When Zn2VSe4 (I-4) (-1.2% biaxial strain in the (001) plane) is calculated with HSE06, the largest single-site spin moment (m_max) is 1.204 μB.

When cubic ScTiZnGa (F-43m, no. 216) is calculated with r2SCAN, the DOS at the Fermi level is 0.39 per eV per atom.

When KNa2AlF6 (R3) is calculated with r2SCAN, the calculated E_g^dir is 7.76 eV.

When tetragonal LiTaO3 (P4/mbm, no. 127) is calculated with r2SCAN, the atomic volume is 11.3 A^3/atom. When LiTaO3 (R3c) is measured, the volume is 10.56 Å³/atom (diffraction).

When tetragonal BiZrSi2O8 (I-4m2, no. 119) is calculated with r2SCAN, the imaginary part of the interband dielectric function at 3 eV is 0.97 and the imaginary part of the interband dielectric function at 5 eV is 0.49.

When tetragonal Ni2MoO5 (I41/amd, no. 141) is calculated with r²SCAN+U, the ρ is 4.78 g/cm^3 and the energy above the lowest-energy combination of other phases is 137 meV atom⁻¹.

We ran r2SCAN on orthorhombic YSc5Rh6 (Cmmm, no. 65) and found that its shear modulus is 54.4 GPa, its elastic modulus is 145 GPa, its Poisson coefficient is 0.33, its ρ is 7.53 g/cm^3, its bulk modulus −V(∂P/∂V) is 143 GPa and its universal anisotropy index (5G_V/G_R + K_V/K_R − 6) is 0.01.

When the pyrite-type MgTe2(210) surface (terminated by half a plane of Mg, with Te beneath) is calculated with r²SCAN+rVV10, the shift of the outer Mg atoms toward the vacuum, relative to the slab midplane is -1.28 Å.

We ran r²SCAN+rVV10 on monoclinic Co(BC4N4)2·2H2O (C2, no. 5) and found that its O 2p PDOS per atom integrated over occupied states is 5.1, its band center ε_2p − E_VBM of occupied O states is -4.87 eV, its N 2p PDOS per atom integrated over occupied states is 3.5, its band center ε_2p − E_VBM of occupied N states is -4.18 eV, its H 1s PDOS per atom integrated over occupied states is 0.4 and its band center ε_1s − E_VBM of occupied H states is -8.13 eV.

We ran LDA on monoclinic TaCdI4 (C2/m, no. 12) and found that its calculated electronic band gap is 0.00 eV.

When TlU3O9 (Cmmm) is calculated with r²SCAN+U shifted to the HSE06 gap, the refractive index extrapolated to infinite wavelength is 2.12, the high-frequency dielectric constant ε_∞ is 4.50, the real refractive index (589 nm) is 2.20, the Δn (long-wavelength limit) is 0.050, the Δn(589 nm) is 0.057 and the Abbe number is 19.

When tetragonal LaRh2Bi2 (P4/nmm, no. 129) is calculated with r2SCAN, the distance between the nearest rhodium and bismuth atoms is 2.63 Å and the distance between the nearest lanthanum and rhodium atoms is 3.48 Å.

We ran r2SCAN on wurtzite BAs (P63mc) and found that its √⟨u_c²⟩ of B at 298 K is 0.064 Å, its root mean square atomic displacement (B, ⊥ c, 298 K) is 0.064 Å, its √⟨u_c²⟩ of As at 298 K is 0.053 Å and its root mean square atomic displacement (As, ⊥ c, 298 K) is 0.054 Å.

When monoclinic PdAgGa3 (C2/m, no. 12) is calculated with r2SCAN, the Pd 4d projected DOS at the Fermi level (states/eV per Pd atom) is 0.18, the Ag 4d projected DOS at the Fermi level (states/eV per Ag atom) is 0.056, the Ga 4s projected DOS at the Fermi level (states/eV per Ga atom) is 0.11 and the Ga 4p projected DOS at the Fermi level (states/eV per Ga atom) is 0.24.

We ran r²SCAN+rVV10 on TlNCl (Immm) and found that its calculated electronic band gap is 3.28 eV.

When tetragonal Cd2GeTe4 (I-4, no. 82) is calculated with r²SCAN+rVV10, the distance between the nearest germanium and tellurium atoms is 2.61 Å and the distance between the nearest cadmium and tellurium atoms is 2.82 Å.